Formula, Symmetry, Case, Theory, Result, measured
BaSrO2, "P-6m2, No. 187", [11-20] axis strained uniaxially by -1%, PET-MAD-S 1.6 (machine-learned potential), "strain energy Es 0.607 meV per atom; σ (uniaxial, tension positive) -0.996 GPa", -
IrZn3, "Pmmn, No. 59", -, r²SCAN, N(EF) including spin-orbit coupling 0.35 per eV per atom; E_coh with spin-orbit coupling 2.96 eV atom⁻¹, -
Ba2CaTe3, P-3m1, "Ca vacancy, in the growth that favours it most", r2SCAN+rVV10 with HSE06 band edges, defect formation energy of the +2 charge state for EF at the valence band edge 1.39 eV; defect formation energy of the +1 charge state for EF at the valence band edge 2.26 eV; defect formation energy of the 0 charge state for EF at the valence band edge 2.48 eV; defect formation energy of the -1 charge state for EF at the valence band edge 2.76 eV; defect formation energy of the -2 charge state for EF at the valence band edge 3.56 eV, -
MgSn(AsO4)2, "C2/m, No. 12", -, HSE, calculated bandgap 3.7 eV, -
WPS5, C2/c, -, GGA-PBEsol, electronic density of states near the Fermi level (within about 0.4 eV) 0.357 states/eV per atom, -
LiBa2AgP2(11-20), "P-6m2, No. 187", 4.4 Å thin film, HSE, surface electron affinity (EA) 1.7 eV, -
P6/mmm BaAg5(11-21) on Pm-3m ErMg(110), -, -, r2SCAN+rVV10, interfacial work of separation 1.82 J/m²; shortest nearest-neighbour distance across the interface 2.68 Å; Φ(BaAg5) − Φ(ErMg) -0.49 eV, -
TaNi(011), "Pmma, No. 51", -, r²SCAN, surface energy per unit area 2.5 J/m², -
RbCuO2, Cmcm, -, r2SCAN shifted to the HSE06 gap, refractive index along the a axis at 589 nm 1.55; refractive index nb at 589 nm 1.94; refractive index nc at 589 nm 2.22, -
Hf4C3N, R-3m, -, GGA-PBEsol, density ρ 13.16 g/cm3; signed distance to the hull of all other phases (positive above) 9 meV per atom; DOS at the Fermi level 0.15 per eV per atom, -
C5H6ClNO5, P-1, -, r2SCAN+rVV10, ΔEf -0.2 eV atom⁻¹, -
Mg2InPN4, "Pmn2_1, No. 31", "vacant nitrogen site (VN), crystallographic site 4b, atomic coordinates (0.21, 0.82, 0.1)", r2SCAN with HSE06 band edges, zero-phonon line energy E_ZPL for capture of a hole by the defect with charge 0 2.39 eV; Franck-Condon shift dFC for capture of a hole by a center of charge 0 0.56 eV; mean phonon energy ħω for hole capture at q = 0 67 meV; lower bound on the Huang–Rhys factor S for hole capture in charge state 0 8.4; classical barrier height Eb for nonradiative h⁺ capture at q = 0 1.48 eV; photoluminescence peak energy for radiative recombination of a valence-band hole with the defect in charge state 0 1.82 eV, -
Ni4CuSe8, F-43m, -, PET-OMat-S (machine-learned potential), volume per atom 20 Å³/atom, -
C30H18O6, "P-1, No. 2", -, r2SCAN+rVV10, C24 -0.1 GPa; C25 0.5 GPa; C26 -0.4 GPa; C34 3.7 GPa; C35 -0.8 GPa; C36 -1.6 GPa, -
LiPrGe2(001), "Pnma, No. 62", "outermost layer Ge, subsurface Li", r²SCAN, mean of the two principal surface stresses (tension positive) -0.1 N/m, -
Ba3ScSb3, "P2_1/c, No. 14", -, r2SCAN+rVV10, me* at 14° from [101] 1.5 m_e; me* along b 1.6 m_e; me* at 5° from [10−1] 2.1 m_e, -
Gd3Mg3CuAl2, "P-62m, No. 189", -, r²SCAN, shortest Mg–Cu bond length 2.83 Å; shortest Mg–Al bond length 2.89 Å; shortest Gd–Cu bond length 3.03 Å, -
SnZnSi2O6, R3, -, DFT-LDA, electron band mass 0.90 m_e, -
SnGe6Si, Cm, -, optB88-vdW, electronic density of states near the Fermi level (within about 0.4 eV) 0.051 states/eV per atom, -
MgCd3Se4, "C2/m, No. 12", [100] axis strained uniaxially by +3%, r²SCAN, volume per atom 23 Å³/atom, -
LaAu2Al2, "I4/mmm, No. 139", -, r²SCAN, DOS(EF) 0.46 per eV per atom, -
Ag3AuTeSe, "R3, No. 146", "(0001) biaxial strain, ε = +0.8%", r²SCAN, calculated bandgap 0.6 eV, -
CaZrBi2, R-3m, -, PET-OMat-S (machine-learned potential), ΔEf -0.5 eV atom⁻¹, -
BaVO3, "P1, No. 1", "neutral vacant barium site (Va_Ba), lattice site 1a (0.33 0.33 0.79), μ_Ba at the Ba-rich limit", r2SCAN+U, change in net magnetisation 0.0 μ_B, -
strontium orthoplumbate, "Pbam, No. 55", -, HSE, calculated minimum direct band gap 2.83 eV, "optical gap 1.75 eV (roughly, at room temperature, by diffuse reflectance, on a powder)"
BaSrAg3(021), "Cmcm, No. 63", "outermost layer Ag (out of BaAg), subsurface Ba (out of BaAg) and Ag", r²SCAN, vertical relaxation of surface silver (negative towards the centre of the slab) -0.13 Å, -
Ca4NF5, "Immm, No. 71", evaluated at temperature T = 600 K, r²SCAN, wavenumber below which vibrational modes carry 50% of the heat current 96 cm-1; wavenumber below which vibrational modes carry 90% of the heat current 302 cm-1, -
BaPtSbO6, "P312, No. 149", 121Sb nuclear gamma resonance (NGR) spectrum, r²SCAN, isomer shift (IS) at the Sb site relative to InSb 6.76 mm/s; signed quadrupole coupling constant (QCC) of Sb -4.00 mm/s; principal component of the electric field gradient at the antimony site 9.13 ×10²¹ V/m²; asymmetry parameter of the electric field gradient at Sb 0.25, -
Ta2MoC3, "Immm, No. 71", -, r²SCAN, incompressibility 339 GPa, -
RbSr2SbCl8, P2/m, -, r2SCAN+rVV10, Sr quadrupolar coupling magnitude 33.5 MHz; highest Sr NQR frequency 5.50 MHz; principal component of the electric field gradient at the antimony site 6.01 ×10²¹ V/m²; asymmetry parameter of the electric field gradient at Sb 0.14; Sb quadrupolar coupling magnitude 78.9 MHz; highest Sb NQR frequency 23.6 MHz, -
AcCN2F, P21/m, "neutral C interstitial, 40-atom cell", HSEsol, calculated largest spacing between adjacent energy levels near the Fermi level 1.794 eV; calculated HOMO-LUMO gap 1.794 eV; M_tot per cell 2 μ_B; maximum spin magnetic moment on a single atom 0.418 μ_B, -
Nb2AgC, R-3m, -, GGA-PBEsol, electronic density of states near the Fermi level (within about 0.2 eV) 0.490 states/eV per atom; average Fermi velocity 4.521 10⁵ m/s; arithmetic mean of the Voigt and Reuss shear moduli 88.97 GPa; VRH Young's modulus 228.3 GPa; c11 330.6 GPa; c12 99.00 GPa, -